compound	space group	case	functional	calculated band gap [eV]	experiment
fluorite CdF2	Fm-3m	+1.6% biaxial strain in the (001) plane	HSE06@PBE	4.99	unstrained CdF2 (cubic fluorite, Fm-3m): band gap 8.0 eV
Cl6 Cs2 Hf1	P63mc	-	DD-r²SCANH with spin-orbit coupling	7.41	Cl6 Cs2 Hf1 (Fm-3m): optical gap 5.6 eV (powder, photoluminescence excitation maximum of the intrinsic 375 nm emission)
Mg1 O4 Sb2	P42/mbc	start: r²SCAN	GW (G0W0 from r²SCAN)	4.15	-
ordered CuSe0.5S0.5	P-6m2	-	vdW-DF3-opt2	0.00	-